Simulation summary

triclinic CuMoF$_6$ (copper molybdenum fluoride) [#2] | r2SCAN+U | other spins edge below the valence band top: 1.04 eV | other spins edge above the conduction band bottom: 1.86 eV
orthorhombic Y$_2$As (yttrium arsenide) [#62] | r2SCAN+rVV10 | states at the Fermi level: 0.56 per eV per atom
titanium dioxide (100) [P4$_2$/mnm]/barium iodide (001) junction, lattice match 2 | r2SCAN+rVV10 | work of separation: 0.427 J/m² | shortest distance across: 2.68 Å | interface dipole: 0.438 eV
C4H5AgN2 [P21/c, #14] | r2SCAN+rVV10 | energy above hull: 194 meV/atom | cohesive energy: 4.62 eV/atom | density: 2.69 g/cm³
monoclinic Ca$_3$Ga$_2$P$_4$ (calcium gallium phosphide) [#15], Ga antisite on the P site, Wyckoff site 8f, x = 0.11, y = 0.33, z = 0.48, optimal growth conditions for forming this defect | r2SCAN with HSE06 band edges | formation energy with Fermi level at valence band top (charge +2): 2.08 eV | formation energy with Fermi level at valence band top (charge +1): 2.08 eV | formation energy with Fermi level at valence band top (charge 0): 2.30 eV | formation energy with Fermi level at valence band top (charge -1): 2.77 eV | formation energy with Fermi level at valence band top (charge -2): 3.91 eV
amorphous Zr$_{0.63}$Zn$_{0.37}$O$_{1.63}$ | r2SCAN with HSE06's shift (remark: a learned potential made the glass) | calculated Tauc gap: 4.926 eV | refractive index at 633 nm: 2.137
amorphous AlSmO3 on Si | r2SCAN with hybrid band edges (remark: a learned potential made the glass; this method failed its lab check; 4f levels left out) | electron barrier: 2.06 eV | hole barrier: 3.05 eV
rock salt CsI | r2SCAN+rVV10 | elastic constant (C11): 29.6 GPa | elastic constant (C12): 2.0 GPa | elastic constant (C44): 1.7 GPa
tetragonal Ti$_2$Si$_2$AsSe [#99] | r2SCAN | field gradient Vzz (Si): -3.64 ×10²¹ V/m² | field gradient's asymmetry (Si): 0.08 | field gradient Vzz (As): 8.42 ×10²¹ V/m² | field gradient's asymmetry (As): 0.00 | quadrupole coupling size (As): 63.3 MHz | highest NQR line (As): 31.7 MHz
rhombohedral ordered Hg$_{0.5}$Cd$_{0.5}$I [#160] | r2SCAN+rVV10 | energy above hull: 87 meV/atom | cohesive energy: 1.69 eV/atom | density: 6.47 g/cm³ | formation energy with spin-orbit coupling: -0.414 eV/atom
tetragonal SiO$_2$ [#122] | HSE06 | calculated least direct gap: 7.71 eV; vs measured: SiO2 (P42/mnm): optical gap = 8.75 eV (single crystal, 290 K, optical absorption threshold)
tetragonal SrPt$_2$InSn intermetallic [#129], 119Sn Mössbauer spectrum | r2SCAN | isomer shift against CaSnO3 or SnO2 (Sn): 1.65 mm/s | quadrupole splitting (Sn): 0.24 mm/s | field gradient Vzz (Sn): -2.88 ×10²¹ V/m² | field gradient's asymmetry (Sn): 0.00
orthorhombic PtAt$_2$Br$_2$ [#65] | HSE06 | calculated band gap: 0.67 eV
tetragonal Sc$_2$Bi intermetallic [#139] | r2SCAN | permittivity at 633 nm (ε1): 7.3 | permittivity at 633 nm (ε2): 9.0
double perovskite Ba$_2$InTaO$_6$ | r2SCAN+rVV10 | volume: 14.2 Å³ per atom
fluorite-type PtAl2 [Fm-3m] | r2SCAN | electrons per atom (filled shells, Pt 5d): 9.1 | band centre from the Fermi level (filled shells, Pt 5d): -4.40 eV | electrons per atom (filled shells, Al 3p): 2.0 | band centre from the Fermi level (filled shells, Al 3p): -3.86 eV
rhombohedral molybdenum disulfide (0001)/barium magnesium fluoride (010) | r2SCAN+rVV10 with HSE06 band edges | valence offset (film less substrate): 4.43 eV | conduction offset (film less substrate): -3.62 eV
rhombohedral BS | r2SCAN+rVV10 (remark: without LO-TO splitting) | highest zone-center phonon: 1046 cm⁻¹; vs measured: highest zone-centre phonon = 1047 cm⁻¹ (rhombohedral, gamma-GaS type, powder, 300 K, Raman spectroscopy)
monoclinic CoGaTaS$_5$ (cobalt gallium tantalum sulfide) [#11] | r2SCAN+rVV10 | largest atomic moment: 1.77 μB | magnetisation: 0.00 T | size of the spin polarisation at Fermi level: 0.00 % | lead of parallel spins over the best other order: -11 meV per magnetic atom
tetragonal TiTaNiCu$_2$ intermetallic [#129] | PBEsol (remark: doubtful) | density of states within about 0.2 eV of the Fermi level: 0.504 states/eV per atom
α′-Ag3In [Pm-3m], As substituting for In, 1 in 8 | SG4 | substitution energy: 0.55 eV
orthorhombic AlIrO$_4$ (aluminum iridium oxide) [#65] | r2SCAN | field gradient Vzz (Al): 1.04 ×10²¹ V/m² | field gradient's asymmetry (Al): 0.80 | quadrupole coupling size (Al): 3.70 MHz | highest NQR line (Al): 1.01 MHz
Cs2PtF6 [P-3m1] | r2SCAN | electron Frohlich coupling: 12.9 | mean longitudinal polar phonon: 21 meV
F-43m ZnSe(100) on Fm-3m LiH(100) | r2SCAN+rVV10 | work of separation: 0.611 J/m² | shortest distance across: 1.73 Å | interface dipole: 1.42 eV